Computed values

compound	symmetry	case	observed	method	remark	result
KLi₂NbSe₄	I4̄2m, tetragonal	-	-	r2SCAN+rVV10	-	valence-band separation E_v1 − E_v2 0.07 eV
Na₂Mn₃PuS₆	C2/m, monoclinic	-	-	r2SCAN	-	hole effective mass along [101] 0.95 m0; hole eff. mass (b direction) 7.2 m0; hole effective mass m_h* at 2° to the [101̄] axis 7.3 m0
Al₂NP	P3m1, trigonal	-	-	PBEsol	-	formation enthalpy -0.72 eV atom⁻¹
La₈RuAl₂	C2/m, monoclinic	-	-	r2SCAN	-	DOS(E_F) 0.80 per eV per atom
InGaBiAs	Pmm2, orthorhombic	superlattice period 1 + 1	-	PBEsol	-	B_0 48 GPa
MoRh₂Ir	Cmcm, orthorhombic	-	-	r2SCAN	-	average interband dielectric loss factor ε″ over the 800–2500 nm band 53
Y4Ni2InSn4	C2/m	-	-	r2SCAN	-	V_zz at the Ni nucleus -1.76 ×10²¹ V/m²; EFG asymmetry parameter η at the Ni site 0.50; Ni quadrupolar coupling constant C_Q (absolute value) 6.88 MHz; highest Ni NQR frequency 3.58 MHz; V_zz at the In nucleus -8.35 ×10²¹ V/m²; EFG asymmetry parameter η at the In site 0.35
CsScGeSe₃	P2₁/m, monoclinic	-	-	r2SCAN+rVV10	-	Ge–Se nearest-neighbor distance 2.43 Å; Sc–Se nearest-neighbor distance 2.66 Å; Cs–Se nearest-neighbor distance 3.56 Å
Rb3Nb2Br9	P63/mmc	-	-	r2SCAN+rVV10	has imaginary modes	most negative phonon frequency -20 cm^-1; highest phonon frequency ω_max 290 cm^-1
K₂EuNb₆F₁₈	R3̄, rhombohedral	-	-	r2SCAN	-	net magnetic moment μ 0.26 μ_B/atom
TbGa₃	P6₃/mmc, hexagonal	-	TbGa3 (Pm-3m): volume = 19.67 Å³/atom (diffraction)	r2SCAN	-	volume 19.2 Å³/atom
PtPdAgMg	Pmmm, orthorhombic	-	-	PBEsol	-	wavenumber of the lowest-lying optical phonon at the Brillouin zone centre (negative if imaginary) 109.5 cm^-1; λ_ep 0.173; 300 K electron mean free path 23.81 nm
BaCr₂S₄	Pmmn, orthorhombic	-	-	r2SCAN	-	RMS atomic displacement (S, a axis, 298 K) 0.086 Å; RMS atomic displacement (S, b axis, 298 K) 0.090 Å; rms displacement of S along c at 298 K 0.083 Å
Gd₂MoO₆	I4₁/acd, tetragonal	-	-	r2SCAN	-	net magnetic moment μ 0.00 μ_B/atom
ZrTa₂N₄	Cmcm, orthorhombic	-	-	r2SCAN	-	average Zr Bader charge 2.27 e; average Ta Bader charge 2.36 e; average N Bader charge -1.75 e
NaAlS2	P-3m1	-	-	WC	-	B_0 62 GPa